According to GW (G0W0@PBE), wurtzite GaN [P63mc] (at 12 GPa) has a calculated band gap of 3.6 eV. In the lab, GaN (P63mc) at ambient pressure shows a band gap of 3.39 eV (300 K).
According to r2SCAN, 2H-WSeS has a calculated band gap of 1.3 eV. Experimentally, WSeS (P3m1) has an optical gap of 1.9 eV (film, 1 layer, 0 K, photoluminescence).
According to GW (G0W0@PBE), ordered Sc0.5Ga0.5N [R-3m] has a calculated band gap of 2.6 eV.
At the HSE06 level, Na4BaO3 [Imm2] shows a calculated band gap of 3.1 eV.
At the HSE06@PBE level, CaAl2Si2-type BaCd2As2 [P-3m1] (on the lattice of BaMg2As2) shows a calculated band gap of 1.0 eV. In the lab, unstrained BaCd2As2 (CaAl2Si2-type trigonal, P-3m1) shows a band gap of 0.4 eV (ceramic, four-probe electrical resistivity versus temperature).
According to r2SCAN, Cs2LaCuBr6 [Fm-3m] has a calculated band gap of 2.5 eV.
According to r2SCAN+rVV10, Lu2Al [I4/mcm] has a calculated band gap of 0.0 eV.
At the HSE06 level, Sc2GaN3 [P-3m1] shows a calculated band gap of 1.9 eV.
According to r2SCAN, HfWCo [Imma] (no spin) has a calculated band gap of 0.0 eV.
According to HSE06, Bi2SbAsSeTe5 [Pm] has a calculated band gap of 0.3 eV.
According to HSEsol, TlYSe2 [R-3m] has a calculated band gap of 1.6 eV.
According to r2SCAN, Ag6S5 [P1] has a calculated band gap of 1.1 eV.
According to HSE06@PBE, Ga2AlSb3 [I-4m2] has a calculated band gap of 1.0 eV.
According to r2SCAN+rVV10, Ra3AsBr3 [Pm-3m] has a calculated band gap of 1.2 eV.
According to HSE06, Na2TlAg3S3 [P21/m] has a calculated band gap of 2.0 eV.
At the r2SCAN level, Al6N5P [Cm] shows a calculated band gap of 1.1 eV.
At the DD-r2SCANH with spin-orbit coupling level, RbBiCl2F2 [Cmcm] shows a calculated band gap of 5.7 eV.
At the r2SCAN level, Li5B4 [P-3m1] shows a calculated band gap of 0.0 eV.
According to HSE06, ScNbO4 [P21] has a calculated band gap of 4.1 eV. Experiment gives ScNbO4 (monoclinic wolframite-type, P2/c) a band gap of 4.8 eV (powder, UV-vis diffuse reflectance).
At the PBE level, tetragonal rutile SnO2 (-2% biaxial strain in the (001) plane) shows a calculated band gap of 0.8 eV. When SnO2 (P42/mnm) is measured, the band gap is 3.7 eV (n-type).
At the r2SCAN+U level, Li2NiMn3O8 [R-3m] shows a calculated band gap of 1.1 eV.
According to WC, a freestanding sheet of MoSSe (+2.4% uniaxial strain along a shortest lattice vector) has a calculated band gap of 1.4 eV.
According to r2SCAN, BaPd2Sb2 [P4/nmm] has a calculated band gap of 0.0 eV.
According to PBE, the (110) surface plane of ordered Ge0.5Si0.5O2 [I41md] (4.4 Å film) has a calculated band gap of 3.1 eV.
According to r2SCAN+rVV10, TlInSe2 [P63/mmc] has a calculated band gap of 0.6 eV. In the lab, TlInSe2 (I4/mcm) shows a band gap of 1.18 eV (300 K, optical absorption edge).
According to GW (G0W0@PBE), zinc-blende CdS [F-43m] has a calculated band gap of 1.9 eV. In the lab, CdS (F-43m) shows a band gap of 2.4 eV (sphalerite).
At the HSE06@PBE level, SrGaSnH [P3m1] shows a calculated band gap of 0.9 eV.
At the HSE06 level, BiO(IO3) [Pca21] shows a calculated band gap of 3.6 eV. Experimentally, BiO(IO3) (Pca21) has a band gap of 3.0 eV (powder, UV-vis diffuse reflectance).
At the HSE06 level, CaSnP2Se6 [P21] shows a calculated band gap of 2.4 eV.
According to r2SCAN+D4, La2GeICl [R3m] has a calculated band gap of 0.7 eV.
At the GW (G0W0@PBE) level, ordered GeSe0.5S0.5 [Pmc21] shows a calculated band gap of 1.2 eV. Experimentally, GeSe0.5S0.5 (alloy, Pnma) has a band gap of 1.28 eV (optical absorption).
At the HSE06 level, Rb2Au2Sb [P-3m1] shows a calculated band gap of 1.8 eV.